Calculated properties

Formula; Symmetry; Case; observed; Theory; Remark; Result
ordered Sn0.5Si0.5PbO4; P2/m, no. 10; -; -; PBEsol; -; mean atomic volume 12.0 Å3/atom
Ba6S5; C2/m; -; -; r2SCAN+rVV10; -; bulk modulus K 36 GPa
RaFe2Se4; I4/m, no. 87; -; -; r2SCAN + spin-orbit coupling; -; magnetic anisotropy energy (MAE) -0.15 meV per magnetic atom
Co5Al3; Cmmm, no. 65; -; -; r2SCAN, from the Fermi surface; -; average unscreened plasma frequency 4.67 eV
Al2GeO4F2; Pnma; holes; -; r2SCAN + spin-orbit coupling; -; "thermopower at room temperature for a doping level of 1e+18 cm⁻³ 624 μV/K; thermopower at room temperature for a doping level of 1e+19 cm⁻³ 427 μV/K; thermopower at room temperature for a doping level of 1e+20 cm⁻³ 235 μV/K; thermopower at room temperature for a doping level of 1e+21 cm⁻³ 82 μV/K"
CsRb6KO; P1, no. 1; -; -; r²SCAN; -; partial DOS of O 2p states at EF per eV and O atom 0.10
Y8CP3S3; R-3m, no. 166; -; -; r²SCAN; -; "average Bader volume of Y 17.7 Å^3; average Bader volume of C 22.0 Å^3; average Bader volume of P 30.9 Å^3; average Bader volume of S 28.4 Å^3"
SiO2 covered by Hf3Ir; -; -; -; r²SCAN; a learned potential made the glass; "effective workfunction Φ_eff 3.636 eV; work function of the separated electrode 3.434 eV; unrelaxed W_sep 2.952 J/m2"
PdAsS; P213, no. 198; -; -; r²SCAN; -; "per-atom electron population of the occupied Pd(4d) states 9.0; Pd 4d-band center vs. EF (occupied states) -3.76 eV; per-atom electron population of the occupied As(4s) states 1.8; As 4s-band center vs. EF (occupied states) -11.14 eV; per-atom electron population of the occupied As(4p) states 3.1; As 4p-band center vs. EF (occupied states) -4.21 eV"
Nd2O2Te; I4/mmm; -; -; r²SCAN; -; "phonon cut-off frequency ν_max 558 cm-1; maximum ωLO(Γ) 537 cm-1; average phonon wavenumber 234 cm-1; first-moment Debye temperature 448 K; largest phonon band gap 112 cm-1; zero-point energy (ZPE) 43.5 meV atom⁻¹"
CoTe2; Pa-3, no. 205; -; CoTe2 (Pnnm): band gap = 0 eV (a metal, no gap); HSE06; -; calculated band gap Eg 0.00 eV
Sb2OTe2; C2/m, no. 12; -; -; HSE06 + spin-orbit coupling; -; "Seebeck coefficient along the maximum-conductivity direction at zero doping and T = 300 K -691 μV/K; Seebeck coefficient along the maximum-conductivity direction at zero doping and T = 600 K -408 μV/K; Seebeck coefficient along the maximum-conductivity direction at zero doping and T = 900 K -312 μV/K; intrinsic S at room temperature along the principal axis with the second-largest σ 607 μV/K; intrinsic S at T = 600 K along the principal axis with the second-largest σ 401 μV/K; intrinsic S at T = 900 K along the principal axis with the second-largest σ 331 μV/K"
NdCuS₂; P2₁/c, no. 14; Cu on the Nd site; -; r2SCAN with HSE06 band edges; 4f levels left out; "charge-state transition level (-1/-2) referenced to the VBM 1.10 eV; charge-state transition level (-1/-2) under the CBM 0.96 eV"
ordered Hf0.875Zr0.125O2; P1, no. 1; O interstitial (O_{i}); -; r2SCAN with HSE06 band edges; further charges may be stable; "ZPL (e⁻ capture at q = 0) 3.34 eV; classical electron capture barrier ΔEb (initial charge 0) 0.01 eV"
β-InSe; -; -; InSe (γ, R3m): hole mass = 0.17 m_e (along c, photoluminescence); rev-vdW-DF2; doubtful: the gap is so narrow that the bands may be inverted; hole effective mass (harmonic mean over directions) 0.078 m_e
SrCoIn4; Cmcm; -; -; r²SCAN; -; "average QTAIM charge of Sr 1.33 e; average QTAIM charge of Co -0.45 e; average QTAIM charge of In -0.22 e"
KLiRu2O8; C2/m; -; -; HSE06; -; calculated band gap Eg 1.05 eV
Dy3CuGeSe7; P63, no. 173; Sb at the Ge position (Sb_{Ge}); -; HSE06; 4f levels left out; "charge-state transition level (+1/0) referenced to the VBM 1.23 eV; charge-state transition level (+1/0) under the CBM 0.81 eV; charge-state transition level (0/-1) referenced to the VBM 1.36 eV; charge-state transition level (0/-1) under the CBM 0.67 eV"
baddeleyite-type HfO2; -; Ti at the Hf position (Ti_{Hf}); -; HSE06; -; "ZPL for capture of a valence-band hole (initial charge state -1) 3.60 eV; lattice relaxation energy for hole capture by the -1 charge state 0.99 eV; mean phonon energy ħω for hole capture at q = -1 73 meV; lower bound on the HR factor for hole capture at charge -1 13.5; classical barrier height Eb for nonradiative h⁺ capture at q = -1 1.73 eV; PL band maximum ħω_max for radiative capture of a VBM hole in charge state -1 2.61 eV"
film of Nb(110) on O-terminated PtCoO2(01−11) (delafossite type); -; -; -; r2SCAN+rVV10; this method failed its lab check; "ideal work of separation 4.29 J/m2; work of adhesion (capped at twice the metal surface energy) 4.29 J/m2; contact angle θ 43 deg"
B3AsO6; C2; at 300 K; -; r²SCAN; -; "median free path of the heat carriers 8.1 nm; median speed of heat-carrying phonons 4.1 km s⁻¹; median relaxation time of heat-carrying phonons 2.3 ps"
Na2UF8; I4/mmm, no. 139; -; -; r²SCAN; -; bulk modulus K 28 GPa
Hf2ZrRu; P4/mmm, no. 123; -; -; r²SCAN; -; "per-atom electron population of the occupied Hf(5d) states 2.9; Hf 5d-band center vs. EF (occupied states) -2.08 eV; per-atom electron population of the occupied Zr(4d) states 3.2; Zr 4d-band center vs. EF (occupied states) -1.18 eV; per-atom electron population of the occupied Ru(4d) states 7.4; Ru 4d-band center vs. EF (occupied states) -2.74 eV"
Cr4Ga; I4/m, no. 87; -; -; PBEsol+DMFT; -; "largest persistent d-electron local moment in the paramagnet 0.177 μ_B; maximum equal-time d-shell moment 1.948 μ_B; quasiparticle mass renormalization 1.287"